First-principles data

tetragonal zirconium(II) hydride (ZrH2); r2SCAN; orientation-averaged linear thermal expansion coefficient α_L(300 K) 5.626 ×10⁻⁶ K⁻¹; mode-averaged Grüneisen parameter at T = 300 K 1.286; C_p at 300 K 30.00 J/(mol K); entropy at 298.15 K 33.72 J/(mol K); vs experiment: linear thermal expansion coefficient 9.3 10⁻⁶/K (polycrystal, 297 to 573 K, X-ray diffraction), heat capacity 31 J/(mol K) (single crystal, 298 K), standard entropy 35 J/(mol K) (single crystal, 298 K)
InGaN₂ (Cm, monoclinic); PBEsol; orientation-averaged linear thermal expansion coefficient α_L(300 K) 3.937 ×10⁻⁶ K⁻¹; mode-averaged Grüneisen parameter at T = 300 K 0.786; C_p at 300 K 75.60 J/(mol K); entropy at 298.15 K 79.84 J/(mol K)
CsCl-type ruthenium monoaluminide (RuAl); PBEsol; orientation-averaged linear thermal expansion coefficient α_L(300 K) 7.907 ×10⁻⁶ K⁻¹; mode-averaged Grüneisen parameter at T = 300 K 1.837; C_p at 300 K 45.86 J/(mol K); entropy at 298.15 K 50.56 J/(mol K)
LaY3Se4 (Pm-3m); PBEsol; orientation-averaged linear thermal expansion coefficient α_L(300 K) 12.79 ×10⁻⁶ K⁻¹; mode-averaged Grüneisen parameter at T = 300 K 1.937; C_p at 300 K 199.28 J/(mol K); entropy at 298.15 K 308.72 J/(mol K)
3R-copper(I) aluminate (CuAlO2); PBEsol; orientation-averaged linear thermal expansion coefficient α_L(300 K) 6.356 ×10⁻⁶ K⁻¹; mode-averaged Grüneisen parameter at T = 300 K 1.118; C_p at 300 K 71.40 J/(mol K); entropy at 298.15 K 65.64 J/(mol K); vs experiment: linear thermal expansion coefficient 11 10⁻⁶/K (delafossite, along a), standard entropy 67 J/(mol K) (298 K)
rock-salt hafnium monocarbide (HfC) (Fm3̄m, cubic); r2SCAN; orientation-averaged linear thermal expansion coefficient α_L(300 K) 5.488 ×10⁻⁶ K⁻¹; mode-averaged Grüneisen parameter at T = 300 K 1.656; C_p at 300 K 38.04 J/(mol K); entropy at 298.15 K 39.64 J/(mol K); vs experiment: linear thermal expansion coefficient 6.6 10⁻⁶/K (mean), heat capacity 37.4 J/(mol K) (B1), standard entropy 39.5 J/(mol K) (cubic, 298 K)
hcp Sc (P63/mmc); PET-OMAD-S (machine-learned potential); orientation-averaged linear thermal expansion coefficient α_L(300 K) 8.135 ×10⁻⁶ K⁻¹; mode-averaged Grüneisen parameter at T = 300 K 0.705; C_p at 300 K 23.97 J/(mol K); entropy at 298.15 K 34.76 J/(mol K); vs experiment: linear thermal expansion coefficient 10.2 10⁻⁶/K (polycrystal, 295 K, CRC Handbook value), Grüneisen parameter 1.17 (hcp, lattice part, thermal expansion and heat capacity), heat capacity 25.52 J/(mol K) (hexagonal), standard entropy 34.64 J/(mol K) (hexagonal, 298.15 K)
PdAl (R3̄m, rhombohedral); PBEsol; orientation-averaged linear thermal expansion coefficient α_L(300 K) 13.31 ×10⁻⁶ K⁻¹; mode-averaged Grüneisen parameter at T = 300 K 2.490; C_p at 300 K 48.04 J/(mol K); entropy at 298.15 K 65.90 J/(mol K)
Mg₈Sn₃Ge (Pm3̄m, cubic); PET-OMAD-S (machine-learned potential); orientation-averaged linear thermal expansion coefficient α_L(300 K) 15.80 ×10⁻⁶ K⁻¹; mode-averaged Grüneisen parameter at T = 300 K 1.233; C_p at 300 K 287.6 J/(mol K); entropy at 298.15 K 413.8 J/(mol K)
manganese metal (Mn) (Fm3̄m, cubic); r2SCAN; orientation-averaged linear thermal expansion coefficient α_L(300 K) 8.830 ×10⁻⁶ K⁻¹; mode-averaged Grüneisen parameter at T = 300 K 2.146; C_p at 300 K 24.39 J/(mol K); entropy at 298.15 K 29.07 J/(mol K); vs experiment: Mn (I-43m): Grüneisen parameter 2.42 (derived from expansion, compressibility and heat capacity); Mn (Solid I): standard entropy 7.65 cal/(mol K) (298 K); Mn (complex bcc, I-43m): heat capacity 26.4 J/(mol K) (293 K); Mn (α, I-43m): linear thermal expansion coefficient 23 10⁻⁶/K (273 to 373 K)
Ti4IrPt3Ge4 (P-43m); PET-OMAD-S (machine-learned potential); orientation-averaged linear thermal expansion coefficient α_L(300 K) 7.352 ×10⁻⁶ K⁻¹; mode-averaged Grüneisen parameter at T = 300 K 1.502; C_p at 300 K 281.3 J/(mol K); entropy at 298.15 K 375.5 J/(mol K)
barium calcium tungsten oxide (Ba₂CaWO₆) (I4/m, tetragonal); PBEsol; orientation-averaged linear thermal expansion coefficient α_L(300 K) 10.46 ×10⁻⁶ K⁻¹; linear thermal expansion coefficient perpendicular to the c axis at 300 K 16.86 ×10⁻⁶ K⁻¹; linear thermal expansion coefficient parallel to the c axis at 300 K -2.322 ×10⁻⁶ K⁻¹; mode-averaged Grüneisen parameter at T = 300 K 1.661; C_p at 300 K 207.7 J/(mol K); entropy at 298.15 K 255.7 J/(mol K)
tetragonal zircon bismuth orthovanadate (BiVO4); PET-OMAD-S (machine-learned potential); orientation-averaged linear thermal expansion coefficient α_L(300 K) 8.392 ×10⁻⁶ K⁻¹; linear thermal expansion coefficient perpendicular to the c axis at 300 K 6.230 ×10⁻⁶ K⁻¹; linear thermal expansion coefficient parallel to the c axis at 300 K 12.71 ×10⁻⁶ K⁻¹; mode-averaged Grüneisen parameter at T = 300 K 1.256; C_p at 300 K 118.14 J/(mol K); entropy at 298.15 K 145.92 J/(mol K); vs experiment: BiVO4 (monoclinic, C2/c): linear thermal expansion coefficient 4.664 10⁻⁶/K (ceramic, 298 to 508 K, dilatometry)
Al₃InP₄ (Cm, monoclinic); r2SCAN; orientation-averaged linear thermal expansion coefficient α_L(300 K) 3.248 ×10⁻⁶ K⁻¹; mode-averaged Grüneisen parameter at T = 300 K 0.511; C_p at 300 K 168.64 J/(mol K); entropy at 298.15 K 186.08 J/(mol K)
zinc-blende ZnO; LDA; orientation-averaged linear thermal expansion coefficient α_L(300 K) 2.584 ×10⁻⁶ K⁻¹; mode-averaged Grüneisen parameter at T = 300 K 0.438; C_p at 300 K 39.50 J/(mol K); entropy at 298.15 K 43.72 J/(mol K); vs experiment: ZnO (P63mc): Grüneisen parameter 0.81, standard entropy 44 J/(mol K) (298 K); ZnO (hexagonal, P63mc): linear thermal expansion coefficient 4 10⁻⁶/K (single crystal, whisker); ZnO (zincite, P63mc): heat capacity 40.25 J/(mol K) (298 K)
NbNi₃ (Fmmm, orthorhombic); PET-OMAD-S (machine-learned potential); orientation-averaged linear thermal expansion coefficient α_L(300 K) 10.70 ×10⁻⁶ K⁻¹; mode-averaged Grüneisen parameter at T = 300 K 2.101; C_p at 300 K 94.52 J/(mol K); entropy at 298.15 K 113.92 J/(mol K)
Ru₃ZrSi₂ (P3̄m1, trigonal); r2SCAN; orientation-averaged linear thermal expansion coefficient α_L(300 K) 8.086 ×10⁻⁶ K⁻¹; mode-averaged Grüneisen parameter at T = 300 K 2.232; C_p at 300 K 137.76 J/(mol K); entropy at 298.15 K 157.74 J/(mol K)
ScAlB₄ (Pmmm, orthorhombic); PET-OMAD-S (machine-learned potential); orientation-averaged linear thermal expansion coefficient α_L(300 K) 7.763 ×10⁻⁶ K⁻¹; mode-averaged Grüneisen parameter at T = 300 K 1.523; C_p at 300 K 95.28 J/(mol K); entropy at 298.15 K 67.80 J/(mol K)
YGaSi₂O₇ (C2, monoclinic); r2SCAN; orientation-averaged linear thermal expansion coefficient α_L(300 K) 3.782 ×10⁻⁶ K⁻¹; mode-averaged Grüneisen parameter at T = 300 K 0.726; C_p at 300 K 183.8 J/(mol K); entropy at 298.15 K 169.9 J/(mol K)
strontium dihydride (SrH₂) (Fm3̄m, cubic); r2SCAN; orientation-averaged linear thermal expansion coefficient α_L(300 K) 12.61 ×10⁻⁶ K⁻¹; mode-averaged Grüneisen parameter at T = 300 K 1.024; C_p at 300 K 42.00 J/(mol K); entropy at 298.15 K 47.49 J/(mol K); vs experiment: SrH2 (Pnma): heat capacity 9.61 cal/(mol K) (298.15 K), standard entropy 54 J/(mol K) (298 K)
B2 RuTi (Pm-3m); PET-OMAD-S (machine-learned potential); orientation-averaged linear thermal expansion coefficient α_L(300 K) 7.743 ×10⁻⁶ K⁻¹; mode-averaged Grüneisen parameter at T = 300 K 1.785; C_p at 300 K 46.14 J/(mol K); entropy at 298.15 K 53.42 J/(mol K)
KLaTe₂ (R3̄m, rhombohedral); PET-OMAD-S (machine-learned potential); orientation-averaged linear thermal expansion coefficient α_L(300 K) 13.44 ×10⁻⁶ K⁻¹; mode-averaged Grüneisen parameter at T = 300 K 0.928; C_p at 300 K 99.32 J/(mol K); entropy at 298.15 K 198.24 J/(mol K)
TaS₄ (P4/mcc, tetragonal); r2SCAN; orientation-averaged linear thermal expansion coefficient α_L(300 K) 10.55 ×10⁻⁶ K⁻¹; mode-averaged Grüneisen parameter at T = 300 K 1.265; C_p at 300 K 112.60 J/(mol K); entropy at 298.15 K 126.90 J/(mol K)
WSi (P2₁3, cubic); r2SCAN; orientation-averaged linear thermal expansion coefficient α_L(300 K) 6.532 ×10⁻⁶ K⁻¹; mode-averaged Grüneisen parameter at T = 300 K 1.881; C_p at 300 K 45.44 J/(mol K); entropy at 298.15 K 56.16 J/(mol K)
Ru₄AlSn₃ (Im3̄m, cubic); PET-OMAD-S (machine-learned potential); orientation-averaged linear thermal expansion coefficient α_L(300 K) 9.893 ×10⁻⁶ K⁻¹; mode-averaged Grüneisen parameter at T = 300 K 2.226; C_p at 300 K 191.44 J/(mol K); entropy at 298.15 K 253.20 J/(mol K)
Mg2SnSiP4 (I-4); r2SCAN; orientation-averaged linear thermal expansion coefficient α_L(300 K) 3.896 ×10⁻⁶ K⁻¹; mode-averaged Grüneisen parameter at T = 300 K 0.532; C_p at 300 K 171.52 J/(mol K); entropy at 298.15 K 197.84 J/(mol K)
zincblende magnesium selenide (MgSe); LDA; orientation-averaged linear thermal expansion coefficient α_L(300 K) 4.218 ×10⁻⁶ K⁻¹; mode-averaged Grüneisen parameter at T = 300 K 0.434; C_p at 300 K 45.84 J/(mol K); entropy at 298.15 K 65.28 J/(mol K); vs experiment: MgSe (rock salt, Fm-3m): heat capacity 47.98 J/(mol K) (298 K), standard entropy 62.76 J/(mol K) (298 K)
Mg2Ge2As3P (C2); r2SCAN; orientation-averaged linear thermal expansion coefficient α_L(300 K) 4.728 ×10⁻⁶ K⁻¹; mode-averaged Grüneisen parameter at T = 300 K 0.566; C_p at 300 K 181.68 J/(mol K); entropy at 298.15 K 241.68 J/(mol K)
Ti₄Pt₄SiGe₃ (P4̄3m, cubic); PBEsol; orientation-averaged linear thermal expansion coefficient α_L(300 K) 6.810 ×10⁻⁶ K⁻¹; mode-averaged Grüneisen parameter at T = 300 K 1.577; C_p at 300 K 277.0 J/(mol K); entropy at 298.15 K 351.1 J/(mol K)
half-Heusler MgPtSb (F4̄3m, cubic); r2SCAN; orientation-averaged linear thermal expansion coefficient α_L(300 K) 11.35 ×10⁻⁶ K⁻¹; mode-averaged Grüneisen parameter at T = 300 K 1.891; C_p at 300 K 73.14 J/(mol K); entropy at 298.15 K 108.27 J/(mol K)
rock-salt ScS (Fm-3m); PBEsol; orientation-averaged linear thermal expansion coefficient α_L(300 K) 12.37 ×10⁻⁶ K⁻¹; mode-averaged Grüneisen parameter at T = 300 K 1.870; C_p at 300 K 46.24 J/(mol K); entropy at 298.15 K 52.08 J/(mol K)
TiAlN₂ (P4/mmm, tetragonal); PET-OMAD-S (machine-learned potential); orientation-averaged linear thermal expansion coefficient α_L(300 K) 5.521 ×10⁻⁶ K⁻¹; mode-averaged Grüneisen parameter at T = 300 K 1.149; C_p at 300 K 71.12 J/(mol K); entropy at 298.15 K 52.28 J/(mol K)